DFT (r2SCAN) predicts that tetragonal Ba$_3$Ti$_2$S$_6$ in I4/mmm, #139 (+1% equibiaxial strain in (001)) (remark: doubtful; without LO-TO splitting) has a maximum zone-center phonon frequency (no LO-TO splitting) of 383 cm⁻¹.

DFT (PBEsol) gives NiAgCu5 in R3m (remark: without LO-TO splitting) a maximum zone-center phonon frequency (no LO-TO splitting) of 269 cm⁻¹.

BEEF-vdW predicts that cubic mercury peroxide in Pa-3, #205 (P = 15 GPa) (remark: without LO-TO splitting) has a maximum zone-center phonon frequency (no LO-TO splitting) of 813 cm⁻¹.

r2SCAN+rVV10 gives PdSeS in P212121 (remark: without LO-TO splitting) a maximum zone-center phonon frequency (no LO-TO splitting) of 382 cm⁻¹.

DFT (r2SCAN) predicts that Heusler LiAg$_2$Sn (remark: has imaginary modes; without LO-TO splitting) has a maximum zone-center phonon frequency (no LO-TO splitting) of 267 cm⁻¹.

PET-OMat-S (machine-learned potential) predicts that monoclinic MgZnSn$_2$As$_4$ in Pc, #7 (lattice fixed to that of MgZnGe$_2$As$_4$) (remark: without LO-TO splitting) has a maximum zone-center phonon frequency (no LO-TO splitting) of 340 cm⁻¹.

hybrid DFT (HSE06) predicts that hexagonal MgAu$_2$Al in P6$_3$/mmc, #194 (remark: without LO-TO splitting) has a maximum zone-center phonon frequency (no LO-TO splitting) of 280 cm⁻¹.

r2SCAN+rVV10 gives anti-Ruddlesden-Popper Ba$_4$Sb$_2$O in I4/mmm, #139 (remark: has imaginary modes; without LO-TO splitting) a maximum zone-center phonon frequency (no LO-TO splitting) of 216 cm⁻¹.

hybrid DFT (HSE06) predicts that Au3In in Pm-3m (remark: without LO-TO splitting) has a maximum zone-center phonon frequency (no LO-TO splitting) of 132 cm⁻¹.

DFT (r2SCAN) predicts that monoclinic TlBS$_3$ in P2$_1$/c, #14 (remark: without LO-TO splitting) has a maximum zone-center phonon frequency (no LO-TO splitting) of 746 cm⁻¹.

DFT (PBEsol) gives rhombohedral YAsO$_3$ in R3m, #160 (remark: without LO-TO splitting) a maximum zone-center phonon frequency (no LO-TO splitting) of 725 cm⁻¹.

DFT (LDA) predicts that hexagonal cadmium telluride (-0.5% [0001] uniaxial strain) (remark: without LO-TO splitting) has a maximum zone-center phonon frequency (no LO-TO splitting) of 155 cm⁻¹. In experiments on unstrained CdTe (F-43m), the highest zone-centre phonon is 141 cm⁻¹ (Raman scattering).

DFT (r2SCAN) predicts that CaZrO3 in R-3 (remark: without LO-TO splitting) has a maximum zone-center phonon frequency (no LO-TO splitting) of 653 cm⁻¹.

hybrid DFT (HSE06) gives LiRuF6 in P312 (+2% biaxial strain in the (11-20) plane) (remark: without LO-TO splitting) a maximum zone-center phonon frequency (no LO-TO splitting) of 671 cm⁻¹.

DFT (r2SCAN) gives tetragonal Sr$_3$ZnON$_2$ in P4/mmm, #123 (remark: without LO-TO splitting) a maximum zone-center phonon frequency (no LO-TO splitting) of 680 cm⁻¹.

DFT (r2SCAN) predicts that trigonal LiZrSe$_2$ in P-3m1, #164 (-1.5% [0001] uniaxial strain) (remark: without LO-TO splitting) has a maximum zone-center phonon frequency (no LO-TO splitting) of 337 cm⁻¹.

r2SCAN+rVV10 predicts that PdF5 in C2/c (remark: without LO-TO splitting) has a maximum zone-center phonon frequency (no LO-TO splitting) of 669 cm⁻¹.

DFT (r2SCAN) gives SrMg2P2 in P-3m1 (+2.4% uniaxial strain along [0001]) (remark: without LO-TO splitting) a maximum zone-center phonon frequency (no LO-TO splitting) of 314 cm⁻¹.

r2SCANh predicts that matlockite-type bismuth oxyiodide (remark: without LO-TO splitting) has a maximum zone-center phonon frequency (no LO-TO splitting) of 461 cm⁻¹.

PET-OMat-S (machine-learned potential) predicts that cubic HfCo$_2$Ga in Fm-3m, #225 (remark: without LO-TO splitting) has a maximum zone-center phonon frequency (no LO-TO splitting) of 208 cm⁻¹.

DFT (r2SCAN) predicts that B19 VPt (-0.8% [010] uniaxial strain) (remark: without LO-TO splitting) has a maximum zone-center phonon frequency (no LO-TO splitting) of 257 cm⁻¹.

DFT (r2SCAN) gives RbK2LaI6 in R3, no. 146 (remark: without LO-TO splitting) a maximum zone-center phonon frequency (no LO-TO splitting) of 132 cm⁻¹.

DFT (LDA) gives tetragonal Ti$_3$Ga$_2$ in P4/mbm, #127 (remark: without LO-TO splitting) a maximum zone-center phonon frequency (no LO-TO splitting) of 346 cm⁻¹.

BEEF-vdW predicts that tiemannite (mercury selenide) (-2% equibiaxial strain in (110)) (remark: without LO-TO splitting) has a maximum zone-center phonon frequency (no LO-TO splitting) of 112 cm⁻¹. In experiments on unstrained HgSe (F-43m), the highest zone-centre phonon is 132 cm⁻¹ (far-infrared reflectivity).